Calculated properties

| formula | symmetry | system | method | result | experiment |
|---|---|---|---|---|---|
| LaTa7O19 | P-6c2 | - | r2SCAN with independent particles and HSE06's gap, at long wavelengths | zero-frequency birefringence at the independent-particle level 0.066; static refractive index in the independent-particle approximation 2.16 | - |
| V1.5Sb0.5O5 | C2/c | random alloy | r²SCAN | mixing energy per atom (ΔE_mix) 1.1 meV/atom; regular solution parameter Ω 0.020 eV per shared site; mass per unit volume 4.87 g/cm³; relative volume of mixing ΔV_mix/V_Vegard 0.5 % | - |
| tetragonal AgAlSe₂(101) with a cubic InSb(110) overlayer | - | - | r2SCAN+rVV10 | work of separation W_sep 0.60 J m-2; closest atomic contact across the interface 2.63 angstrom; potential step due to the interface dipole -0.54 eV | - |
| BiInSe₅Sn₂ | Cmc2₁ | - | HSE06 | calculated band gap Eg 1.43 eV | - |
| CaIn | I4/mmm | - | r2SCAN+rVV10 | heat of formation -0.59 eV/atom | - |
| Al₃Au₄Y₂ | Cmce | - | r²SCAN | number of electrons in occupied 4d states per Y atom 2.1; occupied Y 4d band center relative to the Fermi level -2.72 eV; number of electrons in occupied 5d states per Au atom 9.6; occupied Au 5d band center relative to the Fermi level -5.56 eV; number of electrons in occupied 3p states per Al atom 2.5; occupied Al 3p band center relative to the Fermi level -3.64 eV | - |
| GaAl3N2P2 | P3m1 | +4.5% biaxial strain in the (0001) plane | vdW-DF2 | minimum optical phonon frequency ω_min at the Γ point (imaginary modes negative) 91.92 1/cm | - |
| hcp Mg | - | - | vdW-DF2 | volume 23.1 Å³ per atom | volume 23.79 Å³/atom (diffraction) |
| O₁₈P₄V₂Zn₃ | Fmm2 | - | r²SCAN | number of electrons in occupied 3d states per Zn atom 9.9; zinc 3d band centre (filled states only, valence band top at zero) -3.90 eV; number of electrons in occupied 3d states per V atom 2.9; vanadium 3d band centre (filled states only, valence band top at zero) -3.86 eV; number of electrons in occupied 3p states per P atom 1.0; phosphorus 3p band centre (filled states only, valence band top at zero) -5.14 eV | - |
| Au₂Cs₃P₂Rb | Pm | - | r²SCAN | mh* (harmonic average over directions) 1.015 m0 | - |
| Al₂HfNi₉ | P4/mmm | - | r²SCAN | Hf 5d contribution to N(EF) in states per eV per Hf atom 0.18; Ni 3d contribution to N(EF) in states per eV per Ni atom 0.68; Al 3p contribution to N(EF) in states per eV per Al atom 0.10 | - |
| Fe4Zn5 | I4/mmm | - | r²SCAN | real part of the dielectric constant at a wavelength of 633 nm -4.7; Im(ε) at 633 nm 16 | - |